Computed values

r2SCAN meta-GGA run on LiMnTeO6 (P312) finished: absorptive part of the interband relative permittivity at 3 eV = 1.7, absorptive part of the interband relative permittivity at 5 eV = 4.3
r2SCAN+rVV10 run on LaNiRuSi2 (I-4m2) finished: volume = 16.9 Å^3/atom
HSE06 + SOC run on junction between Al0.8125Ga0.1875As0.3125P0.6875 and ZnSe, pseudomorphic on GaAs0.6875P0.3125(110) finished: VBO (Al0.8125Ga0.1875As0.3125P0.6875 − ZnSe) = 0.270 eV, calculated band gap Eg of Al0.8125Ga0.1875As0.3125P0.6875 = 2.05 eV, calculated band gap Eg of ZnSe = 2.34 eV
r2SCAN+rVV10 run on orthorhombic VB (010) deposited on cubic CaF2 (110), fit 2 finished: shortest interfacial contact distance = 2.00 Å, dipole-induced potential shift at the interface = 2.36 eV
r2SCAN meta-GGA run on Y2Pt4Al3Ge (P-4m2) finished: first-neighbor distance r(Pt–Al) = 2.43 Å, first-neighbor distance r(Pt–Ge) = 2.53 Å, first-neighbor distance r(Y–Pt) = 3.14 Å
r2SCAN+rVV10 run on monolayer arsenene on Al(111) finished: unrelaxed interfacial cleavage energy = 0.512 J/m2, interlayer distance = 2.667 Å, WF of the contact = 4.081 eV
r2SCAN with HSE06 band edges run on wolframite-type scandium tantalate, Sc-on-Ta antisite defect, at the allowed chemical potentials that minimize its formation energy (remark: further charges may be stable) finished: midgap formation energy = 0.34 eV
r2SCAN meta-GGA run on AgRuF5 (C2/c) finished: density-of-states mass of conduction electrons = 23 m_0, effective density of states at the conduction band edge at room temperature = 2.8e+21 per cm³, splitting between the lowest CB and the next like-spin CB = 0.00 eV, hole effective mass mh* = 7.1 m_0, valence band DOS mass = 11 m_0, Nv at room temperature = 9.4e+20 per cm³
r2SCAN meta-GGA run on AuGaSn2 (R3m) finished: occupation n_5s per Sn atom = 1.5, Sn 5s-band center vs. EF (occupied states) = -6.95 eV, occupation n_5p per Sn atom = 2.5, Sn 5p-band center vs. EF (occupied states) = -3.43 eV
r2SCAN meta-GGA run on ordered Mg0.5Zn0.5Ni2 (F-43m) finished: g(EF) = 0.90 per eV per atom
r2SCAN with HSE06 band edges run on magnesium metastannate (MgSnO3) (R3c), substitutional N on the O site, at the allowed chemical potentials that minimize its formation energy finished: E_form at the VBM (q = +3) = -0.59 eV, E_form at the VBM (q = 0) = 3.27 eV, E_form at the VBM (q = -1) = 6.10 eV
r2SCAN meta-GGA run on Ti5Re4Al (R-3m) finished: enthalpy of formation = -0.49 eV per atom
BLYP run on Heusler-type trimanganese silicide finished: spin magnetic moment of Mn = 2.51 μB [experiment: ordered moment 0.19 μB (single crystal, for Mn, single-crystal neutron diffraction)]
r2SCAN meta-GGA run on BaCu2In (P6_3/mmc) finished: Drude plasma energy ħΩ_p = 4.75 eV, square root of the mean-square Fermi velocity = 6.31 ×10⁵ m/s, λ × ρ0 = 15.8 ×10⁻¹⁶ Ω m², lowest free-carrier plasma energy = 2.18 eV, maximum Drude plasma frequency = 5.61 eV, ρλ along the most favorable axis = 11.9 ×10⁻¹⁶ Ω m²
HSE06 + SOC run on ordered LiTa0.125Nb0.875O3 (R3), conduction-band electrons finished: 900 K Seebeck coefficient when doped to 1e+18 carriers per cubic centimeter = -838 uV/K, 900 K Seebeck coefficient when doped to 1e+19 carriers per cubic centimeter = -640 uV/K, 900 K Seebeck coefficient when doped to 1e+20 carriers per cubic centimeter = -442 uV/K, 900 K Seebeck coefficient when doped to 1e+21 carriers per cubic centimeter = -244 uV/K
r2SCAN+rVV10 run on LaCuTe2 (001) (P2_1/c) finished: surface energy σ = 0.56 J/m2